Simulation summary

GGA-PBEsol gives Rb4PtPdC4 in P-3m1 an electron effective mass m* of 0.35 m_e.
HSE predicts that Li2 O3 Ti1 in No. 12 has a calculated smallest direct band-gap energy Eg,dir of 4.87 eV and a theoretical density of 3.47 g/cm3. Measurements on Li2 O3 Ti1 (C2/c) find a density of 3.42 g/cm³.
PET-OMat-S (machine-learned potential) predicts that ordered In0.5Ga0.5N in No. 166 ((0001) plane strained biaxially by -3%, remaining dimensions unchanged) has a strain energy per atom of 30.45 meV atom⁻¹ and an average in-plane normal stress (+ tensile, − compressive) of -15.56 GPa.
HSE gives paraelectric SbSI in Pnma a calculated smallest direct band-gap energy Eg,dir of 2.42 eV. In experiments on it, the smallest direct gap is 1.88 eV (paraelectric, along c, 298 K, E parallel to c, absorption edge).
r²SCAN predicts that As1 Hg1 K1 in No. 194 has a theoretical density of 5.83 g/cm3, an atomisation energy per atom of 1.85 eV/atom and an electronic DOS g(EF) of 0.03 per eV per atom.
r2SCAN+D4 predicts that 2H-MoTe2 in P63/mmc has a calculated smallest direct band-gap energy Eg,dir of 1.08 eV. In the lab, it shows a smallest direct gap of 1.06 eV (roughly, as the A exciton's energy, at an unstated temperature, by spectroscopic ellipsometry, on exfoliated multilayer flakes).
HSE predicts that Ca1 Cs2 I6 Sc1 in No. 194 has a calculated band gap of 1.1 eV.
HSE predicts that Na1 Nb1 Se2 in No. 194 has a calculated band gap of 1.0 eV.
GGA-PBEsol predicts that Ga1 Ge1 In1 O4 in No. 160 has a reciprocal of the direction-averaged inverse hole effective mass of 3.558 m_e.
HSE gives Ag1 Bi1 S2 in No. 166 a V/N of 22 Å³/atom. In the lab, Ag1 Bi1 S2 (P-3m1) shows a volume of 22.79 Å³/atom (diffraction).
r²SCAN predicts that Cu1 Ru3 in No. 187 has a resistivity–mean free path product in the basal plane of 5.488 10⁻¹⁶ Ω m² and a ρ0λ along c of 9.604 10⁻¹⁶ Ω m².
r2SCAN+rVV10 predicts that C2 S4 Si1 Ta3 in No. 164 has a total magnetic moment per atom of 0.0 Bohr magnetons per atom.